Computed values

YAl2Si2 [P-3m1, #164] by GGA-PBE → mean atomic volume 20.1 Å³/atom; vs lab value: volume 20.06 Å³/atom (diffraction)
LuBiWO6 [Pc, #7] by r2SCAN with spin-orbit coupling → valley splitting Δ_v of the valence band edge at the r²SCAN level 0.000 meV
Sc3YN [Pm-3m, #221] by GGA-PBEsol → density ρ 4.118 g/cc, mean NN distance 2.478 Å, lattice parameter along the a axis 4.577 Å, average of the 12 shortest interatomic distances from the Y site 3.236 Å
tetragonal PbTiO3 [P4mm] by GGA-PBEsol → min. optical phonon freq. at Γ (imag. as negative) 91.50 1/cm, lattice thermal conductivity at 300 K, averaged over x, y and z 4.728 W/(m·K), κ_L (⊥ c, 300 K) 5.549 W/(m·K), lattice contribution to the c-axis thermal conductivity at 300 K 3.087 W/(m·K), orientation-averaged phonon thermal conductivity at 300 K for isotopically pure material 4.738 W/(m·K); vs lab value: thermal conductivity 2 W/(m K) (single crystal)
Ga6Te3Se2S, 2D sheet, biaxial in-plane strain ε = +3% by LDA → computed minimum vertical band gap 1.077 eV
ThTl2Po3 [C2/m, #12] by r2SCAN+rVV10 → bulk modulus K 30 GPa
B2NP [P-4m2, #115], uniaxial [001] strain of +1.5% by rSCAN → computed band gap 0.75 eV
rutile GeO2 [P4_2/mnm, #136], neutral H interstitial, oxygen-rich, 24 atoms/cell by MACE-MPA-0 (machine-learned potential) → defect formation energy 0.33 eV
NaO2, film, in (010) orientation,, ~8 Å thick, outermost O replaced by N by optB86b-vdW → electron work function 4.25 eV
Na6O(SO3)(SO4) [P3m1] by HSE → computed band gap 4.44 eV
CsInF3 [Fm-3m, #225] by r2SCAN+rVV10 → density ρ 5.01 g/cc, E_coh 3.98 eV per atom
ScVNi6 [P6_3/mmc, #194] by r²SCAN → density ρ 8.09 g/cc, energy relative to the most stable decomposition products 13 meV/atom, E_coh 4.88 eV per atom, density of states at the Fermi energy 0.37 per eV per atom
ScAlN2 [P3m1, #156] by GGA-PBEsol → bulk modulus K 162 GPa
Rb2AgBiBr6 [Fm-3m, #225] by HSE → ΔE_f -1.19 eV per atom
Ni4Be3Si3 [P-3m1] by r²SCAN → electrical resistivity due to phonon scattering at 300 K in the direction of highest conductivity, calculated with r²SCAN 5.76 uOhm cm, resistivity anisotropy ρ_max/ρ_min (r2SCAN) 1.87, r2SCAN electron-phonon resistivity at 77 K in the Ziman approximation 0.47 uOhm cm, r2SCAN phonon-limited TCR at 300 K 0.436 % per K, r2SCAN Drude scattering time τ at 300 K 23.6 fs, ħω_p (r²SCAN) 5.51 eV
Lu2HgS4(101) surface [Pnma, #62] by r2SCAN+rVV10 → VBM depth below vacuum 5.55 eV
Li2In3 [P4/nmm, #129] by r²SCAN → mean atomic volume 21.0 Å³/atom
alpha-MgCl2 [R-3m, #166], 2D sheet, 3L by PBE+D3(BJ) → energy of cleavage 0.20 J/m²
Ti2AlCu [P4mm, #99], cell parameters taken from Ti2RuCu by GGA-PBEsol → c-axis resistivity scaling figure of merit (ρ_0λ) 12.97 10⁻¹⁶ Ω m²
CsGaSe2-mC16 by G₀W₀@r2SCAN → computed minimum direct gap minus fundamental gap from G0W0, excluding exciton binding 0.03 eV
PtCu3Zn4 [I4/mmm, #139] by PBEsol, quasi-harmonic to first order → α_L (directional mean, 300 K, PBEsol) 16.2 ppm/K, thermodynamic Gruneisen parameter γ_th from PBEsol at T = 300 K 2.27, α_a at 300 K (PBEsol) 44.6 ppm/K, PBEsol linear thermal expansion coefficient along the b axis at 300 K 44.6 ppm/K, axial thermal expansivity in the c direction at 300 K from DFT-PBEsol -40.5 ppm/K
PbBiO2Br [P4mm, #99] by r²SCAN → computed E_g (direct) 2.96 eV; vs lab value: PbBiO2Br (alloy, I4/mmm): band gap 2.47 eV (optical absorption edge)
Pt2Al3 [P-3m1], +1% uniaxial strain along [0001], other dimensions held by MEAM (force field) → strain energy 1.466 meV/atom, uniaxial stress (+ tensile, − compressive) 2.822 GPa
LiPd2H2 [Immm, #71] by r²SCAN → magnetic moment 0.00 μB/atom